First-principles data

Hf4Ti2In3 (space group C2/m) by r²SCAN => shortest Ti–In bond length 2.95 Å, shortest Hf–Ti bond length 2.97 Å, shortest Hf–In bond length 2.99 Å
tetragonal ordered Zr0.5Ti0.5Fe (space group No. 123) by HSE => electronic density of states near the Fermi level (within about 0.2 eV) 0.163 states/eV per atom, avg. Fermi velocity v_F 5.474 10⁵ m/s
C12H22O4Pb (space group P-1) by r²SCAN+rVV10 => hole DOS effective mass 5.6 m_0, effective valence band density of states (300 K) 3.3e+20 per cm³, energy spacing of the two uppermost valence bands 0.05 eV
triclinic C18H20Li2O12 (space group No. 2) by r²SCAN+rVV10 => shortest H–O bond length 0.97 Å, shortest H–C bond length 1.09 Å, shortest C–O bond length 1.24 Å, C–C nearest-neighbor distance 1.39 Å, shortest Li–O bond length 1.91 Å
orthorhombic Ni(IO3)2·2H2O (space group No. 61) by r²SCAN+rVV10 shifted to the HSE06 gap => RI (long-wavelength limit) 1.86, high-frequency dielectric constant ε_∞ 3.46, refractive index at a wavelength of 589 nm 1.90, zero-frequency electronic birefringence Δn(0) 0.082, double refraction for 589 nm light 0.087, Abbe number 30
cubic Ni3Si (trinickel silicide) (space group No. 221), +4.5% [110]/[001] shear strain by HSE => electronic density of states near the Fermi level (within about 0.2 eV) 0.342 states/eV per atom, avg. Fermi velocity v_F 1.932 10⁵ m/s, E_strain 8.936 meV atom⁻¹, shear component of the stress tensor 6.210 GPa
trigonal NiCrCl6 (space group No. 162) by r²SCAN+U+rVV10 => σ_abs/V for a small spherical nanoparticle in water at λ = 400–700 nm 2.8 μm²/μm³, σ_abs/V for a small spherical nanoparticle in water at λ = 700–1350 nm 5.3 μm²/μm³
trigonal Hf4CP2N (space group No. 164) by r²SCAN => Fermi-level DOS including spin-orbit effects 0.33 per eV per atom, cohesive energy E_c including the spin-orbit interaction 6.81 eV per atom
cubic Zn3BeS4 (space group No. 215), (110) surface, terminated by ZnBeS2 over S, from the bulk band edges by HSE => surface EA 2.9 eV
Sn (100)–HfSe2 monolayer interface by r²SCAN+rVV10 => work of separation without relaxation 0.391 J m-2, vertical separation d_z at the interface 3.281 Å, work function Φ of the contact 4.221 eV, vacuum level shift on adding the 2D layer 0.731 eV
colquiriite-type LiCaGaF6 by r²SCAN => highest phonon frequency ω_max 599 cm⁻¹, highest Γ-point LO phonon wavenumber 599 cm⁻¹, average phonon frequency 295 cm⁻¹, Debye temp. (from avg. phonon frequency) 565 K, largest gap in the phonon spectrum 0 cm⁻¹, zero-point energy correction 54.8 meV atom⁻¹
TbFe3(BO3)4 (space group P3121) by HSE (remark: 4f moments left out) => largest unsigned sphere-projected magnetic moment among iron sites 4.08 μB [measured: ordered moment = 4.4 μB (for Fe, roughly, at 2 K, by neutron diffraction, on a powder)]